{"formula": "hexagonal BaGa4O7", "sg": "P63/m, no. 176", "xc": "r2SCAN meta-GGA", "Ba 5p PDOS per atom integrated over occupied states": 5.9, "DOS-weighted average of E − E_VBM over occupied Ba 5p states [eV]": -10.25, "Ga 4s PDOS per atom integrated over occupied states": 0.5, "DOS-weighted average of E − E_VBM over occupied Ga 4s states [eV]": -5.22, "Ga 4p PDOS per atom integrated over occupied states": 0.8, "DOS-weighted average of E − E_VBM over occupied Ga 4p states [eV]": -3.05}
{"formula": "TaPdZn2", "sg": "P4/mmm", "xc": "DFT (PBEsol)", "softest optical mode frequency at q = 0 (negative if unstable) [1/cm]": 108.2, "phonon resistivity ρ_ph perpendicular to c at T = 300 K [μΩ-cm]": 12.96, "300 K lattice-scattering resistivity along c [μΩ-cm]": 19.66, "electron-phonon mass enhancement parameter λ": 0.392, "mean free path of electrons at 300 K [nm]": 9.375}
{"formula": "cubic CaPt4Bi12", "sg": "Im-3, no. 204", "xc": "r2SCAN+rVV10", "elastic stiffness constant C11 [GPa]": 118, "elastic stiffness constant C12 [GPa]": 55.7, "elastic stiffness constant C44 [GPa]": 12.3}
{"formula": "orthorhombic K2P2S6", "sg": "Immm, no. 71", "xc": "r2SCAN+rVV10", "m*_DOS (electrons) [m0]": 1.7, "effective density of states in the conduction band at 300 K [cm^-3]": 5.6e+19, "energy of the next conduction band above the lowest one [eV]": 0.72, "hole effective mass m_p* [m0]": 1.0, "density of states effective mass of holes [m0]": 3.2, "hole effective density of states (Nv) at 300 K [cm^-3]": 1.4e+20}
{"formula": "Co2Ni9As", "sg": "P4/mmm", "xc": "MGGAC", "density of states within about 0.4 eV of the Fermi energy [states/eV per atom]": 0.819, "electron spin polarization in an energy window around E_F [%]": -62.15, "maximum spin magnetic moment on a single atom [Bohr magnetons]": 2.102}
{"formula": "hexagonal calcium telluride", "sg": "P63/mmc, no. 194", "xc": "r2SCAN meta-GGA", "enthalpy of formation [eV atom⁻¹]": -1.89, "measured": "CaTe (B1, Fm-3m): formation enthalpy = -263.6 kJ/mol (298.15 K)"}
{"formula": "rhombohedral Gd6SeO12", "sg": "R-3, no. 148", "xc": "HSE06 hybrid DFT", "theoretical electronic band gap [eV]": 3.69}
{"formula": "orthorhombic Zn2InTaN4(010) surface", "sg": "Pmn21, no. 31", "case": "terminated by Zn2N2 over InTaN, from the bulk band edges", "xc": "HSE06 hybrid DFT", "surface EA [eV]": 3.42}
{"formula": "C15 EuRh2", "xc": "r2SCAN meta-GGA", "ε_2 at 0.5 eV excluding the intraband (Drude) term": 74, "ε_2 at 0.75 eV excluding the intraband (Drude) term": 61, "ε_2 at 1 eV excluding the intraband (Drude) term": 45, "ε_2 at 1.25 eV excluding the intraband (Drude) term": 40, "ε_2 at 1.5 eV excluding the intraband (Drude) term": 38, "ε_2 at 2 eV excluding the intraband (Drude) term": 24}
{"formula": "monoclinic BaCuSi2P3", "sg": "P21/m, no. 11", "case": "conduction electrons", "xc": "r2SCAN+SOC", "remark": "The undoped crystal's own electrons and holes change the coefficient by 10 μV/K or more up to 10¹⁸ per cm³ at 900 K, and the second set's often at heavier doping and lower temperature too. Those values hang on the gap, and on giving electrons and holes the same relaxation time. r2SCAN usually makes a gap too narrow. HSE06 gives these bands a gap of 1.13 eV", "S (300 K, doping 1e+18 cm⁻³) [μV/K]": -413, "S (300 K, doping 1e+19 cm⁻³) [μV/K]": -220, "S (300 K, doping 1e+20 cm⁻³) [μV/K]": -67}
{"formula": "Ti3MoIr2", "sg": "Cmmm", "xc": "HSE06 hybrid DFT", "theoretical electronic band gap [eV]": 0.00}
{"formula": "tetragonal InAlP2", "sg": "P-4m2, no. 115", "xc": "r2SCAN meta-GGA", "mean linear expansion coefficient α at 1000 K [ppm/K]": 5.4, "mean linear expansion coefficient α at 1300 K [ppm/K]": 5.4}
{"formula": "triclinic Fe(C4H4N8)(SCN)2·2H2O", "sg": "P-1, no. 2", "xc": "r2SCAN+rVV10", "average Fe vibrational frequency ω_av [1/cm]": 326, "average C vibrational frequency ω_av [1/cm]": 842, "average O vibrational frequency ω_av [1/cm]": 454, "average N vibrational frequency ω_av [1/cm]": 730, "average H vibrational frequency ω_av [1/cm]": 1663, "average S vibrational frequency ω_av [1/cm]": 233}
{"formula": "monoclinic RaTeSe2", "sg": "Pm, no. 6", "xc": "HSE06 hybrid DFT", "theoretical electronic band gap [eV]": 0.00}
{"formula": "tetragonal Er2CoGa8", "sg": "P4/mmm, no. 123", "xc": "r2SCAN meta-GGA", "L*": 84, "a*": 0.00, "color parameter b*": 1, "CIELAB chroma C*": 1}
{"formula": "orthorhombic silver ditungstate", "sg": "Cmc21, no. 36", "xc": "HSE06 hybrid DFT", "volume [Å^3/atom]": 13.5, "measured": "Ag2W2O7 (P-1): volume = 13.88 Å³/atom (diffraction)"}